First-principles data

Experimentally, Lu (P63/mmc) at ambient pressure has a heat capacity of 26.86 J/(mol K) (298.15 K) and a standard entropy of 51 J/(mol K) (298.15 K, evaluated compilation). Experimentally, Lu (hcp, P63/mmc) at ambient pressure has a Grüneisen parameter of 1.15. Experimentally, Lu (hexagonal, P63/mmc) at ambient pressure has a linear thermal expansion coefficient of 9.9 10⁻⁶/K. With DFT (PBEsol), we obtain for hcp Lu (at 1.5 GPa) a lowest optical phonon at the zone centre (negative if imaginary) of 75.76 cm⁻¹, a mean linear thermal expansion coefficient at 300 K of 7.662 10⁻⁶/K, a mean Grüneisen parameter at 300 K of 0.809, a heat capacity at constant pressure at 300 K of 25.78 J/(mol K) and an entropy at 298.15 K of 49.41 J/(mol K). Calculations on Bi<sub>2</sub>RuZr<sub>6</sub> [P-62m, #189] (element: Ru) with PBEsol, harmonic, at constant volume yield a harmonic heat capacity at 298 K by PBEsol of 216.0 J/(mol K). Calculations on Al<sub>3</sub>Ga<sub>2</sub>Mo [P6<sub>3</sub>22, #182] with a learned potential, quasi-harmonic to first order, at constant pressure, on a structure that the potential relaxed and DFT didn't yield a heat capacity at constant pressure at 300 K by a learned potential of 139.8 J/(mol K). Calculations on Lu(OH)3 [P63/m] with r2SCAN, harmonic yield a ratio of the lowest phonon gap's upper edge to its lower (1 if there is no gap) by r2SCAN of 4.35, a zero-point energy by r2SCAN of 166.1 meV per atom and a vibrational entropy at 298 K by r2SCAN of 104.3 J/(mol K). In experiments on NbB2 (P6/mmm), the linear thermal expansion coefficient is 8 10⁻⁶/K (300 to 1300 K), the heat capacity is 48 J/(mol K) (hexagonal) and the standard entropy is 39 J/(mol K) (298 K). With DFT (PBEsol), we obtain for AlB2-type NbB<sub>2</sub> [P6/mmm, #191] a mean linear thermal expansion coefficient at 300 K of 5.606 10⁻⁶/K, a mean Grüneisen parameter at 300 K of 1.699, a heat capacity at constant pressure at 300 K of 49.44 J/(mol K) and an entropy at 298.15 K of 39.15 J/(mol K). Experimentally, GaN (2H, P63mc) has a linear thermal expansion coefficient of 5.6 10⁻⁶/K. Experimentally, GaN (P63mc) has a heat capacity of 35.2 J/(mol K) and a standard entropy of 36.5 J/(mol K) (powder, 298 K, heat-capacity calorimetry). With PET-OMAD-S (machine-learned potential), we obtain for zinc blende GaN a mean linear thermal expansion coefficient at 300 K of 4.117 10⁻⁶/K, a mean Grüneisen parameter at 300 K of 0.850, a heat capacity at constant pressure at 300 K of 35.92 J/(mol K) and an entropy at 298.15 K of 33.50 J/(mol K). In the lab, CaSe (Fm-3m) shows a heat capacity of 48.1 J/(mol K) (B1, 298.15 K) and a standard entropy of 67 J/(mol K) (single crystal, 298 K). With DFT (PBEsol), we obtain for rock salt CaSe a mean linear thermal expansion coefficient at 300 K of 14.70 10⁻⁶/K, a mean Grüneisen parameter at 300 K of 1.474, a heat capacity at constant pressure at 300 K of 48.48 J/(mol K) and an entropy at 298.15 K of 69.60 J/(mol K). With PET-OMAD-S (machine-learned potential), we obtain for ordered GaSb<sub>0.5</sub>P<sub>0.5</sub> [P-4m2, #115] a mean linear thermal expansion coefficient at 300 K of 5.779 10⁻⁶/K, a mean Grüneisen parameter at 300 K of 0.668, a heat capacity at constant pressure at 300 K of 46.20 J/(mol K) and an entropy at 298.15 K of 65.76 J/(mol K). With PET-OMAD-S (machine-learned potential), we obtain for YNaS<sub>2</sub> [R-3m, #166] (at 1 GPa) an entropy at 298.15 K of 120.00 J/(mol K). When Ba (Im-3m) is measured, the linear thermal expansion coefficient is 19.9 10⁻⁶/K. When Ba (bcc, Im-3m) is measured, the Grüneisen parameter is 0.86, the heat capacity is 28 J/(mol K) (298 K) and the standard entropy is 62.8 J/(mol K) (298 K). Calculations on Ba [Fm-3m] with PET-OMAD-S (machine-learned potential) yield a mean linear thermal expansion coefficient at 300 K of 21.82 10⁻⁶/K, a mean Grüneisen parameter at 300 K of 0.623, a heat capacity at constant pressure at 300 K of 25.13 J/(mol K) and an entropy at 298.15 K of 63.14 J/(mol K). Calculations on RuPrC<sub>2</sub> [Amm2, #38] with PET-OMat, quasi-harmonic to first order, at constant pressure (on a structure that the potential relaxed and DFT didn't) yield a heat capacity at constant pressure at 300 K by a learned potential of 80.0 J/(mol K). As measured, AlP (F-43m) has a linear thermal expansion coefficient of 4.5 10⁻⁶/K (300 K), a heat capacity of 42.2 J/(mol K) (zincblende) and a standard entropy of 11.3 cal/(mol K) (298 K). Calculations on zinc blende AlP [F-43m, #216] with DFT (PBEsol) yield a mean linear thermal expansion coefficient at 300 K of 2.939 10⁻⁶/K, a mean Grüneisen parameter at 300 K of 0.458, a heat capacity at constant pressure at 300 K of 41.30 J/(mol K) and an entropy at 298.15 K of 42.36 J/(mol K). With a learned potential, quasi-harmonic to first order, at constant pressure, on a structure that the potential relaxed and DFT didn't, we obtain for La<sub>3</sub>Te<sub>4</sub> [I-43d, #220] a heat capacity at constant pressure at 300 K by a learned potential of 175.7 J/(mol K). As measured, PbTe (Fm-3m) has a standard entropy of 110 J/(mol K) (altaite, 298.15 K). With self-consistent phonons (a learned potential corrected by r2SCAN+rVV10, on DFT's structure as the potential relaxed it when warm), we obtain for altaite (PbTe) a temperature from which it is stable by SCPH in a potential corrected to r2SCAN of 0.0 K, a static frequency of the softest mode that doubles the cell at 300 K by SCPH in a potential corrected to r2SCAN of 26 cm⁻¹, a static frequency of the lowest optical mode at the zone's centre at 300 K by SCPH as relaxed by a learned potential corrected to r2SCAN+rVV10 (negative if imaginary) of 41 cm⁻¹, a static frequency of the lowest optical mode at Γ, if it's polar, at 300 K by SCPH in a potential corrected to r2SCAN of 41 cm⁻¹, a lowest static frequency in the superlattice at 300 K by SCPH in a potential corrected to r2SCAN of 20 cm⁻¹ and a vibrational entropy at 300 K by SCPH in a potential corrected to r2SCAN of 108.8 J/(mol K). With DFT (PBEsol), we obtain for NiCuAl [Imm2] a lowest optical phonon at the zone centre (negative if imaginary) of 181.9 cm⁻¹, a mean linear thermal expansion coefficient at 300 K of 12.76 10⁻⁶/K, a mean Grüneisen parameter at 300 K of 1.941, a heat capacity at constant pressure at 300 K of 70.56 J/(mol K) and an entropy at 298.15 K of 85.44 J/(mol K). Calculations on Ti<sub>5</sub>GeSb<sub>2</sub> [I4/mcm, #140] with PBEsol+DMFT at 600 K with a fixed double counting yield a magnetic ions' share of the states at the poorer edge of the gap by DMFT, taken as 0 if there is no gap or a wide band sets it of 0.0 % and an electronic heat capacity coefficient by DMFT of 21.6 mJ/(mol K²). Calculations on KNaB2O4 [R3] (element: Na) with a learned potential, harmonic, at constant volume, on a structure that the potential relaxed and DFT didn't yield a harmonic heat capacity at 298 K by a learned potential of 128.8 J/(mol K). Measurements on In (I4/mmm) find a linear thermal expansion coefficient of 32.9 10⁻⁶/K (294 K), a Grüneisen parameter of 2.42 (adiabatic decompression) and a heat capacity of 26.74 J/(mol K) (298.15 K). Measurements on In (tetragonal) find a standard entropy of 57.8 J/(mol K) (298 K, uncertain). Calculations on In [Cmce, #64] with DFT (PBEsol) yield a mean linear thermal expansion coefficient at 300 K of 21.01 10⁻⁶/K, a mean Grüneisen parameter at 300 K of 1.683, a heat capacity at constant pressure at 300 K of 25.50 J/(mol K) and an entropy at 298.15 K of 51.76 J/(mol K). Calculations on SnPb<sub>2</sub>SSe<sub>2</sub> [I4mm, #107] with DFT (PBEsol) yield an entropy at 298.15 K of 283.98 J/(mol K). Calculations on RhHfSb [P6<sub>3</sub>mc, #186] (element: Sb) with PBEsol, harmonic, at constant volume yield a harmonic heat capacity at 298 K by PBEsol of 71.7 J/(mol K). In experiments on Ti2CS (MAX phase, P63/mmc), the band gap is 0 eV (a metal, no gap) and the Sommerfeld coefficient is 3.8 mJ/(mol K²) (low-temperature heat capacity). With PBEsol+DMFT at 600 K with a fixed double counting, paramagnetic, we obtain for Ti<sub>2</sub>CS [P6<sub>3</sub>/mmc, #194] (double counting: fixed, kelvin: 600) a paramagnet's gap by DMFT of 0.0 eV, a mass enhancement by DMFT of 1.2, an electronic heat capacity coefficient γ by DMFT, per formula unit of 2.6 mJ/(mol K²), a paramagnet's largest lasting local moment along one axis by DMFT of 0.1 μB and a largest instantaneous local moment along one axis by DMFT of 1.55 μB. With DFT (PBEsol), we obtain for InCsSe<sub>2</sub> [I4/mcm, #140] a heat capacity at constant pressure at 300 K of 100.04 J/(mol K), an entropy at 298.15 K of 184.76 J/(mol K) and a long-wavelength refractive index (mean over directions) of 2.368. With PET-OMAD, quasi-harmonic to first order, at constant pressure (on a structure that the potential relaxed and DFT didn't), we obtain for Pd3Hg2S2 [R-3m] a heat capacity at constant pressure at 300 K by a learned potential of 166.6 J/(mol K). With r2SCAN, harmonic, we obtain for Ba<sub>2</sub>MgB<sub>2</sub>O<sub>6</sub> [R-3m, #166] a ratio of the lowest phonon gap's upper edge to its lower (1 if there is no gap) by r2SCAN of 1.33, a zero-point energy by r2SCAN of 85.2 meV per atom, a vibrational entropy at 298 K by r2SCAN of 213 J/(mol K) and a harmonic heat capacity at 298 K by r2SCAN of 188 J/(mol K). Calculations on ScLi<sub>3</sub>Sb<sub>2</sub> [P-3m1, #164] (element: Sb) with PBEsol, harmonic yield a ratio of the lowest phonon gap's upper edge to its lower (1 if there is no gap) by PBEsol of 1.11, a zero-point energy by PBEsol of 41.0 meV per atom, a vibrational entropy at 298 K by PBEsol of 176.4 J/(mol K), a mean frequency of Sb's vibrations by PBEsol of 103 cm⁻¹, a mean force constant of Sb by PBEsol of 96 N/m and a root-mean-square displacement of Sb along one axis at 0 K by PBEsol of 0.0395 Å. Calculations on HgAs2O6 [P-31m] with DFT (PBEsol) yield a lowest optical phonon at the zone centre (negative if imaginary) of 98.16 cm⁻¹, a mean linear thermal expansion coefficient at 300 K of 7.965 10⁻⁶/K, a mean Grüneisen parameter at 300 K of 1.183, a heat capacity at constant pressure at 300 K of 163.44 J/(mol K) and an entropy at 298.15 K of 170.28 J/(mol K). Experiment gives SnO2 (P42/mnm) a linear thermal expansion coefficient of 3.4 10⁻⁶/K (298 K), a linear thermal expansion coefficient of 3.7 10⁻⁶/K (along c, 295 K) and a Grüneisen parameter of 0.88. Experiment gives SnO2 (rutile, P42/mnm) a linear thermal expansion coefficient of 4 10⁻⁶/K (in the basal plane). Experiment gives SnO2 (tetragonal, P42/mnm) a heat capacity of 52.6 J/(mol K) (298 K). Calculations on anatase-type SnO<sub>2</sub> with DFT (PBEsol) yield a lowest optical phonon at the zone centre (negative if imaginary) of 145.9 cm⁻¹, a mean linear thermal expansion coefficient at 300 K of 3.017 10⁻⁶/K, a thermal expansion coefficient across the c axis at 300 K of 0.579 10⁻⁶/K, a thermal expansion coefficient along the c axis at 300 K of 7.893 10⁻⁶/K, a mean Grüneisen parameter at 300 K of 0.600 and a heat capacity at constant pressure at 300 K of 56.85 J/(mol K). With DFT (PBEsol), we obtain for Lu<sub>2</sub>YB<sub>6</sub> [R-3m, #166] a mean linear thermal expansion coefficient at 300 K of 6.006 10⁻⁶/K, a mean Grüneisen parameter at 300 K of 1.246, a heat capacity at constant pressure at 300 K of 161.37 J/(mol K) and an entropy at 298.15 K of 145.89 J/(mol K). With PBEsol, harmonic, we obtain for Pb<sub>2</sub>In<sub>2</sub>Ba [I4/mmm, #139] (element: Ba) a ratio of the lowest phonon gap's upper edge to its lower (1 if there is no gap) by PBEsol of 1.38, a zero-point energy by PBEsol of 13.5 meV per atom, a vibrational entropy at 298 K by PBEsol of 277.0 J/(mol K), a harmonic heat capacity at 298 K by PBEsol of 123.0 J/(mol K), a mean frequency of Ba's vibrations by PBEsol of 48 cm⁻¹ and a root-mean-square displacement of Ba along one axis at 298 K by PBEsol of 0.184 Å. With PET-OMAD-S (machine-learned potential), we obtain for zinc blende BSb a mean linear thermal expansion coefficient at 300 K of 4.821 10⁻⁶/K, a mean Grüneisen parameter at 300 K of 0.818, a heat capacity at constant pressure at 300 K of 37.82 J/(mol K) and an entropy at 298.15 K of 43.08 J/(mol K). With r2SCAN, harmonic, we obtain for RbBF<sub>4</sub> [R3m, #160] a ratio of the lowest phonon gap's upper edge to its lower (1 if there is no gap) by r2SCAN of 2.33, a zero-point energy by r2SCAN of 71.5 meV per atom, a vibrational entropy at 298 K by r2SCAN of 181.2 J/(mol K) and a harmonic heat capacity at 298 K by r2SCAN of 108.6 J/(mol K). Calculations on LiRbO [P4/nmm, #129] with DFT (PBEsol) yield a lowest optical phonon at the zone centre (negative if imaginary) of 62.53 cm⁻¹, a heat capacity at constant pressure at 300 K of 63.30 J/(mol K) and an entropy at 298.15 K of 78.90 J/(mol K).